{"compound": "orthorhombic C3H6MnN4O4", "space_group": "Pca21", "method": "r2SCAN+rVV10", "CBM effective mass [m₀]": 5.70}
{"compound": "monoclinic Na2Mn2PaSe6", "space_group": "C2/m", "method": "r2SCAN+rVV10", "μ_Mn [Bohr magnetons]": 4.15, "μ_Pa [Bohr magnetons]": 0.24}
{"compound": "Ti2NbCu3", "space_group": "P-6m2", "method": "MACE-MPA-0 (machine-learned potential)", "remark": "without LO-TO splitting", "highest Γ-point phonon frequency [cm^-1]": 217}
{"compound": "triclinic C9H7N5", "space_group": "P-1", "method": "r2SCAN+rVV10", "elastic stiffness constant C11 [GPa]": 20.7, "elastic stiffness constant C12 [GPa]": 10.9, "elastic stiffness constant C13 [GPa]": 10.6, "elastic stiffness constant C22 [GPa]": 25.1, "elastic stiffness constant C23 [GPa]": 9.9, "elastic stiffness constant C33 [GPa]": 19.7}
{"compound": "triclinic Cm2(C2O4)3·6H2O", "space_group": "P-1", "method": "r2SCAN+rVV10", "M_tot [μB per formula unit]": 0.00}
{"compound": "monoclinic Cu2ZnGeTe3Se", "space_group": "Cm", "method": "r²SCAN", "formation enthalpy [eV per atom]": -0.27}
{"compound": "orthorhombic Ba2HfO4", "space_group": "Pbam", "system": "electron transport", "method": "HSE06 + spin-orbit coupling", "Seebeck coefficient at 300 K and a carrier concentration of 1e+18 cm⁻³ [uV/K]": -436, "Seebeck coefficient at 300 K and a carrier concentration of 1e+19 cm⁻³ [uV/K]": -243, "Seebeck coefficient at 300 K and a carrier concentration of 1e+20 cm⁻³ [uV/K]": -86, "Seebeck coefficient at 300 K and a carrier concentration of 1e+21 cm⁻³ [uV/K]": -23}
{"compound": "trigonal ordered Hf0.5Ti0.5P", "space_group": "P-3m1", "method": "r²SCAN", "electronic density of states at the Fermi level N(E_F) [per eV per atom]": 0.32}
{"compound": "monoclinic neodymium monosilicate", "space_group": "P21/c", "system": "T/K = 600", "method": "r²SCAN", "phonon frequency at 50% of cumulative κ_lat (grain size 100 nm) [cm^-1]": 61, "phonon frequency at 90% of cumulative κ_lat (grain size 100 nm) [cm^-1]": 265}
{"compound": "AgMnVO4", "space_group": "Pnma", "method": "r2SCAN+U", "high-frequency edge of the phonon DOS [cm^-1]": 882, "ω_LO,max at Γ [cm^-1]": 882, "mean vibrational frequency [cm^-1]": 324, "Debye temperature from the first moment of the phonon density of states [K]": 622, "largest gap in the vibrational density of states (VDOS) [cm^-1]": 244, "zero-point energy (ZPE) [meV per atom]": 60.3}
{"compound": "rhombohedral Y8Sb3PTe4", "space_group": "R-3m", "system": "neutral Y monovacancy (next to 1 P, 2 Sb and 3 Te), 32-atom host supercell, chemical potentials taken from the elemental phases", "method": "r2SCAN+SOC", "remark": "doubtful: it includes the strain energy of another functional's geometry", "defect formation enthalpy ΔH_f [eV]": 2.03}
{"compound": "TaWAl6", "space_group": "P4/mmm", "method": "r²SCAN", "EFG V_zz (Ta) [×10²¹ V/m²]": -20.0, "EFG asymmetry parameter η at the Ta site": 0.00, "magnitude of the Ta quadrupole coupling constant [MHz]": 1535, "Ta NQR frequency ν_NQR (highest line) [MHz]": 329, "EFG V_zz (W) [×10²¹ V/m²]": -27.7, "EFG asymmetry parameter η at the W site": 0.00}
{"compound": "tetragonal Sr4BiNTe", "space_group": "I4mm", "system": "electron transport", "method": "HSE06 + spin-orbit coupling", "Seebeck coefficient at 600 K and a carrier concentration of 1e+18 cm⁻³ [uV/K]": -455, "Seebeck coefficient at 600 K and a carrier concentration of 1e+19 cm⁻³ [uV/K]": -262, "Seebeck coefficient at 600 K and a carrier concentration of 1e+20 cm⁻³ [uV/K]": -104}
{"compound": "tetragonal perovskite barium titanate", "system": "(210) surface, top layer half a plane of BaO, then TiO2", "method": "r²SCAN", "surface energy [J/m^2]": 1.02}
{"compound": "As5P", "system": "2D slab", "method": "SevenNet-l3i5 (machine-learned potential)", "formation enthalpy [eV per atom]": 0.01}
{"compound": "trigonal Ba4FeRh2O9", "space_group": "P321", "method": "r2SCAN+U", "bulk modulus B [GPa]": 112}
{"compound": "orthorhombic Sc6PtCu5", "space_group": "Cmmm", "method": "r²SCAN", "ε_2^inter(0.5 eV)": 88, "ε_2^inter(0.75 eV)": 33, "ε_2^inter(1 eV)": 15, "ε_2^inter(1.25 eV)": 11, "ε_2^inter(1.5 eV)": 7.9, "ε_2^inter(2 eV)": 7.0}
{"compound": "trigonal Pd3IrTe4", "space_group": "P-3m1", "system": "(10-10) surface", "method": "r²SCAN", "work function [eV]": 4.93}
{"compound": "trigonal SrIrTeO6", "space_group": "P312", "method": "r²SCAN", "elastic stiffness constant C11 [GPa]": 227, "elastic stiffness constant C12 [GPa]": 121, "elastic stiffness constant C13 [GPa]": 60.1, "elastic stiffness constant C33 [GPa]": 109, "elastic stiffness constant C44 [GPa]": 42.3, "elastic stiffness constant C15 [GPa]": -14.0}
{"compound": "rhombohedral Ga2Se2Te", "space_group": "R-3m", "method": "HSE", "theoretical band gap E_g [eV]": 0.00}
{"compound": "orthorhombic Cs2ZnSn3Se8", "space_group": "P212121", "expt.": "volume 32.44 Å³/atom (293 K, diffraction)", "method": "r2SCAN+rVV10", "cell volume per atom [Å³/atom]": 32.4}
{"compound": "monoclinic AgHgSbSe2", "space_group": "P21/m", "method": "r2SCAN + spin-orbit coupling", "remark": "The undoped crystal's own electrons and holes change the coefficient by 10 μV/K or more up to 10¹⁸ per cm³ at 300 K, up to 10¹⁹ at 600 K and up to 10²⁰ at 900 K, and the second set's often at heavier doping and lower temperature too. Those values, of which some even have their sign reversed, hang on the gap, and on giving electrons and holes the same relaxation time. r2SCAN usually makes a gap too narrow. HSE06 gives these bands a gap of 0.33 eV", "intrinsic σ/τ along the most conductive axis at 300 K [×10¹⁸ per Ω m s]": 0.047, "intrinsic σ/τ along the most conductive axis at 600 K [×10¹⁸ per Ω m s]": 1.8, "intrinsic σ/τ along the most conductive axis at 900 K [×10¹⁸ per Ω m s]": 8.3, "undoped electrical conductivity normalised by relaxation time τ (second principal axis, 300 K) [×10¹⁸ per Ω m s]": 0.040, "undoped electrical conductivity normalised by relaxation time τ (second principal axis, 600 K) [×10¹⁸ per Ω m s]": 1.0, "undoped electrical conductivity normalised by relaxation time τ (second principal axis, 900 K) [×10¹⁸ per Ω m s]": 3.7}
{"compound": "K3Ta2BS11", "space_group": "Cc", "method": "r2SCAN+rVV10", "formation enthalpy [eV per atom]": -1.02}
{"compound": "GaVO2(OH)2", "space_group": "C2/m", "method": "HSE", "theoretical direct gap E_g^dir [eV]": 3.29}
{"compound": "monoclinic K2TiSb2S6", "space_group": "C2/m", "method": "r2SCAN+rVV10 shifted to the HSE06 gap", "RI (long-wavelength limit)": 3.41, "optical permittivity ε_opt": 11.6, "long-wavelength Δn": 1.352, "birefringence value (Δn) at λ = 589 nm": 1.182, "threshold energy for direct absorption of 1 per micrometer [eV]": 1.21}
{"compound": "tetragonal Zr5Ge4", "space_group": "P41212", "system": "T/K = 600", "method": "r²SCAN", "remark": "metallic, and in good metals electrons carry most of the heat; the lattice part leaves out scattering by electrons, so may be too high", "phonon thermal conductivity [W/mK]": 2.5, "lattice thermal conductivity without isotope scattering [W/mK]": 2.5, "lattice thermal conductivity including grain-boundary scattering (100 nm grains) [W/mK]": 2.0, "thermal diffusivity α (lattice only) [mm²/s]": 1.2, "isochoric heat capacity per unit volume [MJ/(m³ K)]": 2.11, "heat-capacity-weighted anharmonic phonon linewidth as a percentage of frequency": 1.1}
{"compound": "orthorhombic YPt5Ge2", "space_group": "Immm", "method": "r²SCAN", "unscreened free-carrier plasma energy ħω_p [eV]": 3.55, "minimum unscreened ħω_p over polarizations [eV]": 3.24, "ħω of the lowest plasmon [eV]": 15.20, "opaque-surface solar absorptance α_sol [%]": 44, "VLT (10 nm film) [%]": 22, "hyperbolic bandwidth [eV]": 0.00}
{"compound": "zircon terbium vanadate", "system": "electron transport", "method": "HSE", "(S²σ/τ)_max at T = 300 K [×10¹⁰ W/(m K² s)]": 4.3, "(S²σ/τ)_max at T = 600 K [×10¹⁰ W/(m K² s)]": 12, "(S²σ/τ)_max at T = 900 K [×10¹⁰ W/(m K² s)]": 20}
{"compound": "rhombohedral CsNa2BiBr6", "space_group": "R3", "system": "biaxially strained by +2.4% in the (0001) plane, cell otherwise fixed", "method": "HSE", "theoretical band gap E_g [eV]": 4.42}
{"compound": "orthorhombic barium germanate", "method": "r²SCAN", "rms vibrational amplitude of barium along a single axis at T = 0 K [Å]": 0.040, "rms vibrational amplitude of germanium along a single axis at T = 0 K [Å]": 0.038, "rms vibrational amplitude of oxygen along a single axis at T = 0 K [Å]": 0.064}
{"compound": "orthorhombic Li3TcO4", "space_group": "Pmmn", "method": "r²SCAN", "formation enthalpy [eV per atom]": -2.02}
{"compound": "orthorhombic BaMg4Cu", "space_group": "Pmma", "method": "r²SCAN", "average QTAIM atomic volume of Ba [Å3]": 33.2, "average QTAIM atomic volume of Mg [Å3]": 18.5, "average QTAIM atomic volume of Cu [Å3]": 51.1}